First-principles data

DFT (PBEsol) gives WP (P-6m2) a phonon-limited electrical resistivity at 300 K in the lowest-resistivity direction of 7.09 μΩ·cm, a maximum-to-minimum directional resistivity ratio of 1.69 and an electrical resistivity of a square nanowire 8 nm wide at 300 K of 14.3 μΩ·cm.
DFT (r2SCAN) gives ordered TiSb0.5P0.5 (P6_3/mmc) a phonon-limited electrical resistivity at 300 K in the lowest-resistivity direction of 27.10 μΩ·cm, a maximum-to-minimum directional resistivity ratio of 1.26, a phonon-limited resistivity at 77 K from the Ziman formula (r2SCAN) of 2.88 μΩ·cm, a phonon-limited temperature coefficient of resistivity α (r2SCAN, 300 K) of 0.40 % per K, a Drude mean free time of electrons at 300 K from the r2SCAN functional of 30.5 fs and a plasma energy ħω_p (r2SCAN) of 2.26 eV.
DFT (r2SCAN) gives LiPd2Cu (P4/mmm) a phonon-limited electrical resistivity at 300 K in the lowest-resistivity direction of 3.53 μΩ·cm, a maximum-to-minimum directional resistivity ratio of 1.14, a phonon-limited resistivity at 77 K from the Ziman formula (r2SCAN) of 0.68 μΩ·cm, a phonon-limited temperature coefficient of resistivity α (r2SCAN, 300 K) of 0.36 % per K, a Drude mean free time of electrons at 300 K from the r2SCAN functional of 42.3 fs and a plasma energy ħω_p (r2SCAN) of 5.49 eV.
DFT (r2SCAN) predicts that ZrCuSi (P4/nmm) has a phonon-limited electrical resistivity at 300 K in the lowest-resistivity direction of 11.26 μΩ·cm, a maximum-to-minimum directional resistivity ratio of 1.21, a phonon-limited resistivity at 77 K from the Ziman formula (r2SCAN) of 1.37 μΩ·cm, a phonon-limited temperature coefficient of resistivity α (r2SCAN, 300 K) of 0.39 % per K, a Drude mean free time of electrons at 300 K from the r2SCAN functional of 18.4 fs and a plasma energy ħω_p (r2SCAN) of 4.72 eV.
DFT (PBEsol) predicts that TiCuSiAs (P4/nmm) has a phonon-limited electrical resistivity at 300 K in the lowest-resistivity direction of 21.85 μΩ·cm, a maximum-to-minimum directional resistivity ratio of 2.64, a phonon-limited electrical resistivity at 77 K from the Ziman formula of 2.51 μΩ·cm, a phonon-limited TCR at 300 K of 0.41 % per K, a Drude transport lifetime τtr at T = 300 K of 20.3 fs and a plasma frequency (PBEsol) of 2.95 eV.
DFT (PBEsol) predicts that B2 FeCo has a phonon-limited electrical resistivity at 300 K in the lowest-resistivity direction of 2.45 μΩ·cm, an average phonon-limited current spin polarization of 94 %, an unsigned mean current spin polarisation with phonon scattering alone of 94 % and a phonon-limited current spin polarization P, maximized over direction of 94 %.
DFT (PBEsol) predicts that ZrRu2Si2 (I4/mmm) has a phonon-limited electrical resistivity at 300 K in the lowest-resistivity direction of 15.35 μΩ·cm, a maximum-to-minimum directional resistivity ratio of 1.85, a phonon-limited electrical resistivity at 77 K from the Ziman formula of 4.09 μΩ·cm, a phonon-limited TCR at 300 K of 0.36 % per K, a Drude transport lifetime τtr at T = 300 K of 8.9 fs and a plasma frequency (PBEsol) of 4.97 eV.
DFT (PBEsol) predicts that HfPdGe (P-62m) has a phonon-limited electrical resistivity at 300 K in the lowest-resistivity direction of 101.27 μΩ·cm, a maximum-to-minimum directional resistivity ratio of 1.81, a phonon-limited electrical resistivity at 77 K from the Ziman formula of 27.55 μΩ·cm, a phonon-limited TCR at 300 K of 0.35 % per K, a Drude transport lifetime τtr at T = 300 K of 14.8 fs and a plasma frequency (PBEsol) of 1.51 eV.
DFT (PBEsol) gives Pd5InSe (P4/mmm) a phonon-limited electrical resistivity at 300 K in the lowest-resistivity direction of 19.18 μΩ·cm, a maximum-to-minimum directional resistivity ratio of 1.35, a phonon-limited electrical resistivity at 77 K from the Ziman formula of 4.24 μΩ·cm, a phonon-limited TCR at 300 K of 0.35 % per K, a Drude transport lifetime τtr at T = 300 K of 16.2 fs and a plasma frequency (PBEsol) of 3.61 eV.
DFT (r2SCAN) gives LaPtP (P6_3/mmc) a phonon-limited electrical resistivity at 300 K in the lowest-resistivity direction of 32.71 μΩ·cm, a maximum-to-minimum directional resistivity ratio of 2.84, a phonon-limited resistivity at 77 K from the Ziman formula (r2SCAN) of 7.03 μΩ·cm, a phonon-limited temperature coefficient of resistivity α (r2SCAN, 300 K) of 0.36 % per K, a Drude mean free time of electrons at 300 K from the r2SCAN functional of 15.9 fs and a plasma energy ħω_p (r2SCAN) of 2.71 eV.
When Au0.5Ag0.5 (alloy, Fm-3m) is measured, the plasma energy is 9.02 eV (film, Drude term of a Drude plus two-critical-point model). DFT (PBEsol) predicts that AgAu (P4/nmm) has a phonon-limited electrical resistivity at 300 K in the lowest-resistivity direction of 2.22 μΩ·cm, a maximum-to-minimum directional resistivity ratio of 1.23, a phonon-limited electrical resistivity at 77 K from the Ziman formula of 0.49 μΩ·cm, a phonon-limited TCR at 300 K of 0.345 % per K, a Drude transport lifetime τtr at T = 300 K of 28.0 fs and a plasma frequency (PBEsol) of 8.59 eV.
DFT (r2SCAN) predicts that Th2AsS (P63/mmc) has a phonon-limited electrical resistivity at 300 K in the lowest-resistivity direction of 21.16 μΩ·cm, a maximum-to-minimum directional resistivity ratio of 4.54, a phonon-limited resistivity at 77 K from the Ziman formula (r2SCAN) of 5.65 μΩ·cm, a phonon-limited temperature coefficient of resistivity α (r2SCAN, 300 K) of 0.35 % per K, a Drude mean free time of electrons at 300 K from the r2SCAN functional of 11.3 fs and a plasma energy ħω_p (r2SCAN) of 3.88 eV.
DFT (PBEsol) gives TiTa2C2 (R-3m) a phonon-limited electrical resistivity at 300 K in the lowest-resistivity direction of 15.87 μΩ·cm, a maximum-to-minimum directional resistivity ratio of 1.06 and an electrical resistivity of a square nanowire 8 nm wide at 300 K of 44.4 μΩ·cm.
DFT (PBEsol) gives LaAlSi2 (P-3m1) a phonon-limited electrical resistivity at 300 K in the lowest-resistivity direction of 18.44 μΩ·cm, a maximum-to-minimum directional resistivity ratio of 6.74, an electrical resistivity of a square nanowire 8 nm wide at 300 K of 34.6 μΩ·cm and a weight resistivity due to phonon scattering (T = 300 K) of 109.2 μΩ cm g/cm³.
DFT (r2SCAN) gives RbAlSi (P4/nmm) a phonon-limited electrical resistivity at 300 K in the lowest-resistivity direction of 54.96 μΩ·cm, a maximum-to-minimum directional resistivity ratio of 265.08, a phonon-limited resistivity at 77 K from the Ziman formula (r2SCAN) of 10.89 μΩ·cm, a phonon-limited temperature coefficient of resistivity α (r2SCAN, 300 K) of 0.38 % per K, a Drude mean free time of electrons at 300 K from the r2SCAN functional of 13.5 fs and a plasma energy ħω_p (r2SCAN) of 2.10 eV.
DFT (PBEsol) gives K2PtC6Sb2 (P-3m1) a phonon-limited electrical resistivity at 300 K in the lowest-resistivity direction of 15.71 μΩ·cm, a maximum-to-minimum directional resistivity ratio of 40.82, a phonon-limited electrical resistivity at 77 K from the Ziman formula of 3.93 μΩ·cm, a phonon-limited TCR at 300 K of 0.446 % per K, a Drude transport lifetime τtr at T = 300 K of 19.1 fs and a plasma frequency (PBEsol) of 3.32 eV.
DFT (r2SCAN) predicts that LaIrSi2 (Cmcm) has a phonon-limited electrical resistivity at 300 K in the lowest-resistivity direction of 21.69 μΩ·cm, a maximum-to-minimum directional resistivity ratio of 4.89, a phonon-limited resistivity at 77 K from the Ziman formula (r2SCAN) of 4.92 μΩ·cm, a phonon-limited temperature coefficient of resistivity α (r2SCAN, 300 K) of 0.371 % per K, a Drude mean free time of electrons at 300 K from the r2SCAN functional of 7.0 fs and a plasma energy ħω_p (r2SCAN) of 4.67 eV.
DFT (r2SCAN) predicts that Ra3Al2Si2 (Immm) has a phonon-limited electrical resistivity at 300 K in the lowest-resistivity direction of 52.39 μΩ·cm, a maximum-to-minimum directional resistivity ratio of 24.99, a phonon-limited resistivity at 77 K from the Ziman formula (r2SCAN) of 19.01 μΩ·cm, a phonon-limited temperature coefficient of resistivity α (r2SCAN, 300 K) of 0.358 % per K, a Drude mean free time of electrons at 300 K from the r2SCAN functional of 10.2 fs and a plasma energy ħω_p (r2SCAN) of 2.13 eV.
DFT (PBEsol) gives YCo2B2 (I4/mmm) a phonon-limited electrical resistivity at 300 K in the lowest-resistivity direction of 8.10 μΩ·cm, a maximum-to-minimum directional resistivity ratio of 1.76 and an electrical resistivity of a square nanowire 8 nm wide at 300 K of 18.3 μΩ·cm.
DFT (r2SCAN) gives Ba2Pt (P-3m1) a phonon-limited electrical resistivity at 300 K in the lowest-resistivity direction of 19.50 μΩ·cm, a maximum-to-minimum directional resistivity ratio of 1.35, a phonon-limited resistivity at 77 K from the Ziman formula (r2SCAN) of 4.93 μΩ·cm, a phonon-limited temperature coefficient of resistivity α (r2SCAN, 300 K) of 0.339 % per K, a Drude mean free time of electrons at 300 K from the r2SCAN functional of 33.9 fs and a plasma energy ħω_p (r2SCAN) of 2.60 eV.
DFT (PBEsol) predicts that D022 zirconium trialuminide (I4/mmm) has a phonon-limited electrical resistivity at 300 K in the lowest-resistivity direction of 11.29 μΩ·cm, a maximum-to-minimum directional resistivity ratio of 1.06, an electrical resistivity of a square nanowire 8 nm wide at 300 K of 28.6 μΩ·cm and a weight resistivity due to phonon scattering (T = 300 K) of 47.1 μΩ cm g/cm³.
DFT (PBEsol) gives SrRh2Ge2 (I4/mmm) a phonon-limited electrical resistivity at 300 K in the lowest-resistivity direction of 10.06 μΩ·cm, a maximum-to-minimum directional resistivity ratio of 1.98, a phonon-limited electrical resistivity at 77 K from the Ziman formula of 2.48 μΩ·cm, a phonon-limited TCR at 300 K of 0.36 % per K, a Drude transport lifetime τtr at T = 300 K of 20.0 fs and a plasma frequency (PBEsol) of 4.04 eV.
DFT (PBEsol) predicts that ZrNi2Si2 (I4/mmm) has a phonon-limited electrical resistivity at 300 K in the lowest-resistivity direction of 8.51 μΩ·cm, a maximum-to-minimum directional resistivity ratio of 1.79, a phonon-limited electrical resistivity at 77 K from the Ziman formula of 1.55 μΩ·cm, a phonon-limited TCR at 300 K of 0.382 % per K, a Drude transport lifetime τtr at T = 300 K of 14.7 fs and a plasma frequency (PBEsol) of 5.26 eV.
DFT (PBEsol) gives SrNi2Ge (P63/mmc) a phonon-limited electrical resistivity at 300 K in the lowest-resistivity direction of 7.71 μΩ·cm, a maximum-to-minimum directional resistivity ratio of 13.67, a phonon-limited electrical resistivity at 77 K from the Ziman formula of 1.94 μΩ·cm, a phonon-limited TCR at 300 K of 0.36 % per K, a Drude transport lifetime τtr at T = 300 K of 15.2 fs and a plasma frequency (PBEsol) of 5.37 eV.
DFT (PBEsol) gives SrCu2Si2 (I4/mmm) a phonon-limited electrical resistivity at 300 K in the lowest-resistivity direction of 7.38 μΩ·cm, a maximum-to-minimum directional resistivity ratio of 1.54, a phonon-limited electrical resistivity at 77 K from the Ziman formula of 1.29 μΩ·cm, a phonon-limited TCR at 300 K of 0.38 % per K, a Drude transport lifetime τtr at T = 300 K of 15.1 fs and a plasma frequency (PBEsol) of 5.80 eV.
DFT (PBEsol) predicts that Li2MgGa (F-43m) has a phonon-limited electrical resistivity at 300 K in the lowest-resistivity direction of 9.19 μΩ·cm, a maximum-to-minimum directional resistivity ratio of 1.00, a phonon-limited electrical resistivity at 77 K from the Ziman formula of 1.32 μΩ·cm, a phonon-limited TCR at 300 K of 0.38 % per K, a Drude transport lifetime τtr at T = 300 K of 13.3 fs and a plasma frequency (PBEsol) of 6.32 eV.
DFT (PBEsol) predicts that CsRuHgAs (P4/nmm) has a phonon-limited electrical resistivity at 300 K in the lowest-resistivity direction of 25.43 μΩ·cm, a maximum-to-minimum directional resistivity ratio of 77.91, a phonon-limited electrical resistivity at 77 K from the Ziman formula of 8.78 μΩ·cm, a phonon-limited TCR at 300 K of 0.34 % per K, a Drude transport lifetime τtr at T = 300 K of 11.3 fs and a plasma frequency (PBEsol) of 3.38 eV.
DFT (PBEsol) predicts that NaTaWB6 (R3m) has a phonon-limited electrical resistivity at 300 K in the lowest-resistivity direction of 12.98 μΩ·cm, a maximum-to-minimum directional resistivity ratio of 1.20, a phonon-limited electrical resistivity at 77 K from the Ziman formula of 1.30 μΩ·cm, a phonon-limited TCR at 300 K of 0.485 % per K, a Drude transport lifetime τtr at T = 300 K of 38.9 fs and a plasma frequency (PBEsol) of 2.94 eV.
DFT (PBEsol) predicts that NiPdSi (P-62m) has a phonon-limited electrical resistivity at 300 K in the lowest-resistivity direction of 16.54 μΩ·cm, a maximum-to-minimum directional resistivity ratio of 1.22, a phonon-limited electrical resistivity at 77 K from the Ziman formula of 3.12 μΩ·cm, a phonon-limited TCR at 300 K of 0.37 % per K, a Drude transport lifetime τtr at T = 300 K of 19.1 fs and a plasma frequency (PBEsol) of 3.69 eV.
DFT (r2SCAN) gives YbHgSn (P63mc) a phonon-limited electrical resistivity at 300 K in the lowest-resistivity direction of 33.56 μΩ·cm.
DFT (PBEsol) gives Zr2B2S (P-6m2) a phonon-limited electrical resistivity at 300 K in the lowest-resistivity direction of 11.98 μΩ·cm, a maximum-to-minimum directional resistivity ratio of 1.79, a phonon-limited electrical resistivity at 77 K from the Ziman formula of 0.96 μΩ·cm, a phonon-limited TCR at 300 K of 0.46 % per K, a Drude transport lifetime τtr at T = 300 K of 41.8 fs and a plasma frequency (PBEsol) of 2.89 eV.
DFT (r2SCAN) gives ZrSiTe (zirconium silicon telluride) (P4/nmm) a phonon-limited electrical resistivity at 300 K in the lowest-resistivity direction of 13.14 μΩ·cm.